First-principles data

Calculations on Gd3NCl6 (P-1) with a calculation of Ce³⁺'s light (PBEsol ΔSCF and a learned potential's force constants) yield a spectral width of each of the two Ce³⁺ luminescence bands at T = 300 K of 268 meV.